Calculated properties

Compound & Space group & Case & Functional & Remark & Result & measured \\
\hline
Ti$_{3}$GeC$_{2}$ MAX phase & - & - & DFT-r2SCAN & - & compression modulus 188 GPa & bulk modulus = 186 GPa (300 K, ultrasonic pulse echo) \\
CaRa$_{2}$Te$_{3}$ & P$\bar{3}$m1 & - & r2SCAN with spin–orbit coupling & - & valence-band spin splitting Δ$_{v}$ 0.00 meV; valence-band spin-splitting coefficient α 0.00 eV Å; conduction-band spin splitting 0.00 meV; k-linear conduction-band spin-splitting coefficient 0.00 eV Å & - \\
Zr$_{7}$Mg & Fm$\bar{3}$m & - & DFT-r2SCAN & - & C11 113 GPa; C12 68.8 GPa; C44 39.7 GPa & - \\
amorphous Hf54Si29La17 oxide & - & - & r2SCAN+rVV10 & a learned potential made the glass & gravimetric density 6.821 g/cm^3; Young's modulus of elasticity 99.665 GPa; average cation CN 5.707; mean bond length ⟨d⟩ 2.097 angstrom; formation energy E$_{f}$ -3.519 eV atom⁻¹ & - \\
In$_{2}$Zn$_{2}$Ca$_{2}$Ba & R$\bar{3}$m & - & DFT-HSE06 & doubtful: it includes the strain energy of another functional's geometry & ΔE$_{f}$ -0.37 eV atom⁻¹ & - \\
SnBa$_{2}$Te$_{3}$ & P$\bar{3}$m1 & - & DFT-HSE06 & - & calculated minimum direct band gap 1.961 eV; modulus of rigidity (Hill average) 19.03 GPa; E$_{VRH}$ 47.66 GPa; C$_{11}$ 55.30 GPa; C$_{12}$ 15.10 GPa; C$_{13}$ 24.69 GPa & - \\
KNpS$_{2}$O$_{8}$ (010) & P$\bar{1}$ & O termination above O and K & DFT-r2SCAN & - & site-projected magnetic moment of the outermost Np atoms 3.54 μB & - \\
Zn$_{2}$PtMg$_{4}$ & R$\bar{3}$m & - & DFT-r2SCAN & - & V$_{zz}$ at the Zn nucleus -0.97 ×10²¹ V/m²; EFG asymmetry parameter η at the Zn site 0.00; size of the Zn NMR quadrupolar coupling C$_{Q}$ 2.86 MHz; highest NQR transition frequency for Zn 0.858 MHz & - \\
Cr$_{8}$CoMg$_{3}$F$_{48}$ & P$\bar{1}$ & - & r2SCAN+U+rVV10 & - & average volume per atom 11.7 A^3/atom & - \\
Ag$_{2}$SrSe$_{2}$ & P$\bar{3}$m1 & - & DFT-r2SCAN & - & average volume per atom 24.8 A^3/atom & - \\
Pd$_{2}$S$_{3}$ (001) & Pmmn & - & r2SCAN+rVV10 & - & surface ionization energy 5.11 eV & - \\
Cr$_{2}$CeSi$_{2}$C & P4/mmm & - & DFT-r2SCAN & - & volume-normalized absorption cross section of a small nanosphere in water (400–700 nm) 13 μm²/μm³; volume-normalized absorption cross section of a small nanosphere in water (700–1350 nm) 5.3 μm²/μm³ & - \\
NaLuS$_{2}$(10$\bar{1}$4)/CuInSe$_{2}$(110) interface & - & - & r2SCAN+rVV10 & - & ideal work of separation 0.562 J/m²; shortest film–substrate distance 2.32 angstrom; potential step due to the interface dipole -1.06 eV & - \\
Ta4Mo3Ir & Pmmm & neutral Ta vacancy (next to 8 Mo), 32-atom cell & r2SCAN+SOC & - & D(E) averaged from about 0.4 eV below to about 0.4 eV above E$_{F}$ 0.624 states/eV per atom & - \\
La4Rh6O19 & I23 & (301) surface & DFT-r2SCAN & - & surface energy γ 1.27 J/m² & - \\
alpha-germanium telluride & - & substitutional nickel on the germanium site & r2SCAN+rVV10 with HSE06 band edges & - & (0/2-) CTL above the VBM 0.22 eV; (0/2-) CTL below the CBM 0.51 eV & - \\